DFT results

r²SCAN predicts that Sc$_{4}$CBiSb (Cmcm) has a modulus of elasticity in shear of 44.2 GPa, a Young modulus of 112 GPa, a Poisson's ratio σ of 0.26, a ρ of 5.79 g/cm^3, a bulk modulus of 78.5 GPa and a universal elastic anisotropy index of 0.92.

r²SCAN gives K4Ge3Si20 (Pm-3n) a modulus of elasticity in shear of 55 GPa and a Young modulus of 133 GPa.

r²SCAN predicts that In$_{5}$PdSr (P4/mmm) has a modulus of elasticity in shear of 27.5 GPa, a Young modulus of 70.2 GPa, a Poisson's ratio σ of 0.28, a ρ of 7.29 g/cm^3, a bulk modulus of 52.6 GPa and a universal elastic anisotropy index of 0.10.

r²SCAN predicts that Ag$_{2}$IrBa$_{6}$ (P2$_{1}$/c) has a modulus of elasticity in shear of 5.9 GPa, a Young modulus of 15.6 GPa, a Poisson's ratio σ of 0.32, a ρ of 5.04 g/cm^3, a bulk modulus of 13.8 GPa and a universal elastic anisotropy index of 1.0.

r²SCAN predicts that Zr5CN4 (R-3m) has a modulus of elasticity in shear of 163 GPa, a Young modulus of 404 GPa, a Poisson's ratio σ of 0.24, a ρ of 7.09 g/cm^3, a bulk modulus of 255 GPa and a universal elastic anisotropy index of 0.19.

r²SCAN predicts that Sr$_{5}$O$_{4}$ (I4/m) has a modulus of elasticity in shear of 44 GPa and a Young modulus of 109 GPa.

r²SCAN+U gives NiCuO$_{2}$ (I4$_{1}$/amd) a modulus of elasticity in shear of 80 GPa and a Young modulus of 209 GPa.

r²SCAN predicts that Ni$_{4}$MnGe (C2/m) has a modulus of elasticity in shear of 73.5 GPa, a Young modulus of 195 GPa, a Poisson's ratio σ of 0.33, a ρ of 8.83 g/cm^3, a bulk modulus of 187 GPa and a universal elastic anisotropy index of 1.3.

r²SCAN predicts that SnPt$_{5}$ (Cmmm) has a modulus of elasticity in shear of 52.6 GPa, a Young modulus of 147 GPa, a Poisson's ratio σ of 0.40, a ρ of 19 g/cm^3, a bulk modulus of 237 GPa and a universal elastic anisotropy index of 0.56.

r²SCAN gives γ-Cd$_{8}$Ag$_{5}$ a modulus of elasticity in shear of 41.5 GPa, a Young modulus of 106 GPa, a Poisson's ratio σ of 0.28, a ρ of 9.51 g/cm^3, a bulk modulus of 79.9 GPa and a universal elastic anisotropy index of 0.00.

r²SCAN predicts that AlPt$_{4}$Ni (Cmmm) has a modulus of elasticity in shear of 89.0 GPa, a Young modulus of 238 GPa, a Poisson's ratio σ of 0.33, a ρ of 16.9 g/cm^3, a bulk modulus of 238 GPa and a universal elastic anisotropy index of 0.54.

r²SCAN+rVV10 gives C$_{6}$H$_{6}$CuN$_{2}$O$_{4}$ (C2/c) a modulus of elasticity in shear of 13.8 GPa, a Young modulus of 36.3 GPa, a Poisson's ratio σ of 0.31, a ρ of 2.15 g/cm^3, a bulk modulus of 28.6 GPa and a universal elastic anisotropy index of 3.3.

r²SCAN predicts that Ba2BiVO6 (Cmc21) has a modulus of elasticity in shear of 16.8 GPa, a Young modulus of 44.7 GPa, a Poisson's ratio σ of 0.33, a ρ of 5.56 g/cm^3, a bulk modulus of 38.0 GPa and a universal elastic anisotropy index of 2.2.

r²SCAN gives rocksalt NbC a modulus of elasticity in shear of 214.7 GPa and a Young modulus of 524 GPa. When NbC (Fm-3m) is measured, the shear modulus is 167 GPa (average shear modulus) and the Young's modulus is 580 GPa.

r²SCAN predicts that Mo$_{2}$V (I4/mmm) has a modulus of elasticity in shear of 103 GPa, a Young modulus of 271 GPa, a Poisson's ratio σ of 0.32, a ρ of 9.11 g/cm^3, a bulk modulus of 249 GPa and a universal elastic anisotropy index of 0.52.

r²SCAN gives Ru$_{5}$Ta$_{3}$B$_{2}$ (P4/mbm) a modulus of elasticity in shear of 173 GPa, a Young modulus of 437 GPa, a Poisson's ratio σ of 0.26, a ρ of 13.4 g/cm^3, a bulk modulus of 305 GPa and a universal elastic anisotropy index of 0.05.

r²SCAN predicts that ZnAg$_{2}$Hf (Fm$\bar{3}$m) has a modulus of elasticity in shear of 24.6 GPa, a Young modulus of 69.3 GPa, a Poisson's ratio σ of 0.41, a ρ of 11 g/cm^3, a bulk modulus of 127 GPa and a universal elastic anisotropy index of 17.

r²SCAN+U gives SrMg2NiF8 (Cmmm) a modulus of elasticity in shear of 35.2 GPa, a Young modulus of 93.8 GPa, a Poisson's ratio σ of 0.33, a ρ of 3.74 g/cm^3, a bulk modulus of 92.4 GPa and a universal elastic anisotropy index of 3.3.

r²SCAN gives MoNi6Sb (Pmm2) a modulus of elasticity in shear of 75.7 GPa, a Young modulus of 204 GPa, a Poisson's ratio σ of 0.35, a ρ of 9.85 g/cm^3, a bulk modulus of 219 GPa and a universal elastic anisotropy index of 0.39.

r²SCAN gives Mg4ZnTi15N20 (P4/m) a modulus of elasticity in shear of 201 GPa and a Young modulus of 483 GPa.

r²SCAN+rVV10 gives liberite (BeLi$_{2}$SiO$_{4}$) a modulus of elasticity in shear of 79 GPa and a Young modulus of 194 GPa.

r²SCAN predicts that Nb$_{2}$TiC$_{3}$ (P$\bar{3}$m1) has a modulus of elasticity in shear of 211 GPa and a Young modulus of 512 GPa.

r²SCAN predicts that CaHfP$_{2}$O$_{8}$ (C2/m) has a modulus of elasticity in shear of 49.7 GPa, a Young modulus of 121 GPa, a Poisson's ratio σ of 0.22, a ρ of 4.33 g/cm^3, a bulk modulus of 63.1 GPa and a universal elastic anisotropy index of 1.0.

r²SCAN predicts that EuRh2Si2 (I4/mmm) has a modulus of elasticity in shear of 86.5 GPa, a Young modulus of 210 GPa, a Poisson's ratio σ of 0.22, a ρ of 8.05 g/cm^3, a bulk modulus of 120 GPa and a universal elastic anisotropy index of 0.37.

r²SCAN gives AuPd$_{2}$Ca$_{3}$ (Cmmm) a modulus of elasticity in shear of 26.9 GPa, a Young modulus of 70.2 GPa, a Poisson's ratio σ of 0.30, a ρ of 6.60 g/cm^3, a bulk modulus of 59.5 GPa and a universal elastic anisotropy index of 0.01.

r²SCAN predicts that ScNi2In2 (P-3m1) has a modulus of elasticity in shear of 54.5 GPa, a Young modulus of 140 GPa, a Poisson's ratio σ of 0.28, a ρ of 7.42 g/cm^3, a bulk modulus of 107 GPa and a universal elastic anisotropy index of 0.30.

r²SCAN predicts that Cu$_{4}$ZrMg$_{3}$ (R$\bar{3}$m) has a modulus of elasticity in shear of 40.8 GPa, a Young modulus of 106 GPa, a Poisson's ratio σ of 0.30, a ρ of 5.51 g/cm^3, a bulk modulus of 87.7 GPa and a universal elastic anisotropy index of 1.8.

r²SCAN+rVV10 gives C$_{11}$H$_{16}$ClN$_{5}$O$_{2}$ (Cc) a modulus of elasticity in shear of 7.1 GPa, a Young modulus of 18.1 GPa, a Poisson's ratio σ of 0.28, a ρ of 1.58 g/cm^3, a bulk modulus of 13.3 GPa and a universal elastic anisotropy index of 1.5.

r²SCAN predicts that AlIn$_{2}$Mg$_{6}$ (P$\bar{6}$2m) has a modulus of elasticity in shear of 20.7 GPa, a Young modulus of 54.3 GPa, a Poisson's ratio σ of 0.31, a ρ of 3.40 g/cm^3, a bulk modulus of 47.4 GPa and a universal elastic anisotropy index of 0.14.

r²SCAN predicts that Al$_{3}$Sc (I4/mmm) has a modulus of elasticity in shear of 71.6 GPa, a Young modulus of 170 GPa, a Poisson's ratio σ of 0.19, a ρ of 3.02 g/cm^3, a bulk modulus of 90.6 GPa and a universal elastic anisotropy index of 0.18. In the lab, Al3Sc (L12 ordered cubic, Pm-3m) shows a bulk modulus of 91.5 GPa (298 K). In the lab, Al3Sc (L1_2, Pm-3m) shows a Young's modulus of 166 GPa (298 K) and a Poisson's ratio of 0.22 (298 K). In the lab, Al3Sc (Pm-3m) shows a shear modulus of 68 GPa and a density of 3.032 g/cm³ (X-ray density).

r²SCAN+rVV10 gives C$_{12}$H$_{8}$CdI$_{2}$N$_{4}$O (P2$_{1}$) a modulus of elasticity in shear of 4.0 GPa, a Young modulus of 10.8 GPa, a Poisson's ratio σ of 0.36, a ρ of 2.49 g/cm^3, a bulk modulus of 12.2 GPa and a universal elastic anisotropy index of 6.1.

r²SCAN gives Ir$_{3}$RuLa$_{2}$ (P6$_{3}$/mmc) a modulus of elasticity in shear of 57.7 GPa, a Young modulus of 156 GPa, a Poisson's ratio σ of 0.35, a ρ of 13.9 g/cm^3, a bulk modulus of 177 GPa and a universal elastic anisotropy index of 0.40.